Calculated properties

compound, symmetry, case, functional, remark, volume [Å³/atom], experiment
trigonal Sn2CuCoSc2, "P3m1, No. 156", -, DFT (r2SCAN), -, 18.9, -
tetragonal Mn2NaCsAs2, "P4/nmm, No. 129", -, r2SCAN+rVV10, -, 24.2, -
cubic AuCaSb, "F-43m, No. 216", -, PET-OMAD-S (machine-learned potential), -, 25.1, AuCaSb (P63/mmc): volume 23.85 Å³/atom (diffraction)
orthorhombic CdHgSeTe, "Pmm2, No. 25", -, DFT (PBE), -, 33.2, -
AuCu3-type Ga3Sc, -, (111)-plane biaxial strain: -2.25%, PET-OMAD-S (machine-learned potential), -, 16.1, unstrained Ga3Sc (Pm-3m): volume 17.17 Å³/atom (diffraction)
zinc blende gallium(III) arsenide, -, (001)-plane biaxial strain: +3%, LAK, -, 24.7, unstrained GaAs (F-43m): volume 22.59 Å³/atom (diffraction)
tetragonal Rh2KAs2, "I4/mmm, No. 139", -, DFT (r2SCAN), -, 21.4, -
tetragonal SiS2, I-42d, -, PET-OMat-S (machine-learned potential), -, 23.3, volume 21.34 Å³/atom (diffraction)
NbFeSb, F-43m, -, TPSS, -, 17.3, -
tetragonal Ge3Si5, "P-4m2, No. 115", -, PET-OMAD-S (machine-learned potential), -, 20.9, -
HfIr3, Pm-3m, -, PET-OMAD-S (machine-learned potential), -, 15.1, volume 15.23 Å³/atom (diffraction)
tetragonal Ca2LiBC2, "P4/mbm, No. 127", -, DFT (r2SCAN), -, 15.5, -
NaCaP, F-43m, -, DFT (r2SCAN), -, 25.7, -
tetragonal Tl2Au, "I4/mcm, No. 140", -, DFT (r2SCAN), -, 25.6, volume 24.60 Å³/atom (diffraction)
MnAs, P63/mmc, -, vdW-DF2, doubtful, 18.7, MnAs (Pnma): volume 16.73 Å³/atom (diffraction)
CuAu-ordered Ga2PAs, "P-4m2, No. 115", (001)-plane biaxial strain: +1.5%, DFT (r2SCAN), -, 22.0, -
triclinic NiP3O9, "P1, No. 1", -, DFT (r2SCAN), -, 14.9, -
monoclinic Cu6Cs3O8, "P2/m, No. 10", -, DFT (r2SCAN), -, 18.2, -
hexagonal ZrTiN2, "P-6m2, No. 187", -, WC, -, 10.6, -
monoclinic Hg2CaO2, "C2/m, No. 12", -, r2SCAN+rVV10, -, 17.5, -
hexagonal CsAs4O6F, "P6/mmm, No. 191", -, HSE06+D3, -, 18.4, -
tetragonal BeNi2Mg, "P4/mmm, No. 123", -, DFT (r2SCAN), -, 11.1, -
rhombohedral NaP3, "R-3m, No. 166", -, DFT (PBEsol), -, 30.4, -
monoclinic HfNa2Se3, "C2/m, No. 12", -, DFT (PBE), -, 24.3, -
tetragonal Ta2O3Cl3, "P4/mmm, No. 123", -, DFT (r2SCAN), -, 30.1, -
HfTaAl3C4, P-6m2, +1.6% uniaxial strain along [1-100], DFT (PBEsol), -, 11.4, -
delafossite silver indium oxide, "R-3m, No. 166", under an applied pressure of 20 GPa, WC, -, 13.1, AgInO2 (R-3m) at ambient pressure: volume 14.63 Å³/atom (diffraction)
tetragonal Sr2BaTeO6, "I-4, No. 82", -, DFT (r2SCAN), -, 15.4, -
hexagonal Mg3N, "P6_3/mmc, No. 194", -, DFT (PBE), -, 17.5, -
monoclinic NbMg2LuN4, "C2/c, No. 15", -, DFT (r2SCAN), -, 11.3, -
orthorhombic RbSb, "P2_12_12_1, No. 19", -, DFT (PBE), -, 44.9, volume 42.17 Å³/atom (diffraction)
cubic strontium difluoride, -, under an applied pressure of 12 GPa, MS2, -, 14.4, SrF2 (Fm-3m) at ambient pressure: volume 15.54 Å³/atom (diffraction)